* AlW (#227): PET-OMAD-S (machine-learned potential) frequency of the lowest Γ-point optical mode (negative values denote imaginary frequencies) 153.2 cm-1, average linear CTE at 300 K 8.141 10⁻⁶/K, Grüneisen coefficient at a temperature of 300 K 1.945, isobaric heat capacity C_p at T = 300 K 46.00 J/(mol K), entropy at 298.15 K 59.04 J/(mol K)
* BaNaP (#189): PET-OMAD-S (machine-learned potential) frequency of the lowest Γ-point optical mode (negative values denote imaginary frequencies) 64.93 cm-1, average linear CTE at 300 K 15.55 10⁻⁶/K, Grüneisen coefficient at a temperature of 300 K 1.108, isobaric heat capacity C_p at T = 300 K 73.05 J/(mol K), entropy at 298.15 K 115.89 J/(mol K)
* AlMo (#129): PET-OMAD-S (machine-learned potential) frequency of the lowest Γ-point optical mode (negative values denote imaginary frequencies) 187.7 cm-1, average linear CTE at 300 K 7.642 10⁻⁶/K, Grüneisen coefficient at a temperature of 300 K 1.577, isobaric heat capacity C_p at T = 300 K 45.12 J/(mol K), entropy at 298.15 K 49.44 J/(mol K)
* PdNiIn2 (Fm-3m): PBEsol frequency of the lowest Γ-point optical mode (negative values denote imaginary frequencies) 97.49 cm-1, average linear CTE at 300 K 18.67 10⁻⁶/K, Grüneisen coefficient at a temperature of 300 K 3.048, isobaric heat capacity C_p at T = 300 K 103.12 J/(mol K), entropy at 298.15 K 172.12 J/(mol K)
* CaNTl (#129): PET-OMAD-S (machine-learned potential) frequency of the lowest Γ-point optical mode (negative values denote imaginary frequencies) 80.60 cm-1, average linear CTE at 300 K 14.67 10⁻⁶/K, Grüneisen coefficient at a temperature of 300 K 1.476, isobaric heat capacity C_p at T = 300 K 68.70 J/(mol K), entropy at 298.15 K 98.97 J/(mol K)
* Ca4SSe3 (#123): PET-OMAD-S (machine-learned potential) frequency of the lowest Γ-point optical mode (negative values denote imaginary frequencies) 61.75 cm-1, average linear CTE at 300 K 15.59 10⁻⁶/K, basal-plane linear expansion coefficient α_⊥ at 300 K 16.30 10⁻⁶/K, linear expansion coefficient α_∥c at 300 K 14.18 10⁻⁶/K, Grüneisen coefficient at a temperature of 300 K 1.510, isobaric heat capacity C_p at T = 300 K 193.28 J/(mol K)
* AlNi (#59): PBEsol frequency of the lowest Γ-point optical mode (negative values denote imaginary frequencies) 69.53 cm-1, average linear CTE at 300 K 11.21 10⁻⁶/K, Grüneisen coefficient at a temperature of 300 K 1.781, isobaric heat capacity C_p at T = 300 K 45.70 J/(mol K), entropy at 298.15 K 51.22 J/(mol K); vs observed: AlNi (Pm-3m): linear thermal expansion coefficient 14.8 10⁻⁶/K (mean up to 800 C), heat capacity 45.9 J/(mol K) (300 K); AlNi (cubic, Pm-3m): standard entropy 54.1 J/(mol K) (298 K)
* Al2GaNP2 (#44): r2SCAN frequency of the lowest Γ-point optical mode (negative values denote imaginary frequencies) 118.6 cm-1, average linear CTE at 300 K 4.311 10⁻⁶/K, Grüneisen coefficient at a temperature of 300 K 0.734, isobaric heat capacity C_p at T = 300 K 119.70 J/(mol K), entropy at 298.15 K 119.10 J/(mol K)